Computed values

Within HSE06, cubic Sr$_2$OsH$_6$ (Fm$\bar{3}$m, cubic) is found to have a theoretical least direct gap of 3.75 eV.

Within PBE, rhombohedral Sc$_2$Fe$_3$Co (R$\bar{3}$m, rhombohedral) is found to have a largest atomic moment of 2.05 μB, a magnetisation of 0.83 T, a size of the spin polarisation at Fermi level of 5 % and a lead of parallel spins over the best other order of 96 meV per magnetic atom.

Within r2SCAN, hexagonal YFe$_3$CoB (P6/mmm, hexagonal) is found to have a largest atomic moment of 2.51 μB, a magnetisation of 0.00 T, a size of the spin polarisation at Fermi level of 0.0 % and a lead of parallel spins over the best other order of -10 meV per magnetic atom. Measurements on it find an ordered moment of 2.1 μB (for Fe, 300 K, 2c site, neutron diffraction) and a saturation moment per atom of 1.02 μB.

trigonal ordered Ga$_{0.5}$Al$_{0.5}$N (P3m1, trigonal) (+2% biaxial (11$\bar{2}$0) strain at constant perpendicular cell length) was studied in r2SCAN, where its hole mass (harmonic mean over directions) equals 0.587 m_e, its energy relative to the unstrained cell equals 12.59 meV/atom and its mean in-plane stress, positive in tension equals 9.190 GPa.

monoclinic NaFe(SeO$_3$)$_2$ (P2$_1$/c, monoclinic) was studied in r2SCAN, where its volume equals 12.5 Å³/atom.

Ca5Si2N6 (C2/m) was studied in r2SCAN, where its density equals 3.06 g/cm³, its energy above competing phases equals 18 meV/atom and its cohesive energy equals 5.06 eV/atom.

graphite (carbon) (P6$_3$/mmc, hexagonal) was studied in r²SCAN+D3, where its volume equals 8.8 Å³/atom. In experiments on it, the volume is 8.82 Å³/atom (diffraction).

Within r²SCAN+rVV10, MgHgBr2 (R-3m) is found to have a density of 5.53 g/cm³, an energy above competing phases of 73 meV/atom and a cohesive energy of 2.59 eV/atom.

Within PBE, Sr2N (R-3m) is found to have a density of states within about 0.2 eV of the Fermi level of 0.319 states/eV per atom and a mean Fermi velocity of 4.710 10⁵ m/s.

tetragonal BaFeCoAs$_2$ (I$\bar{4}$m2, tetragonal) was studied in r2SCAN, where its volume equals 20.8 Å³/atom.

Within PBEsol, cubic MoCu$_2$Al (F$\bar{4}$3m, cubic) (in the unit cell of NiCu$_2$Al) (remark: doubtful) is found to have a largest spin moment on one atom of 0.393 μB.

PtAu7In2 (Amm2) was studied in r2SCAN, where its shear modulus equals 18 GPa and its Young's modulus equals 53 GPa.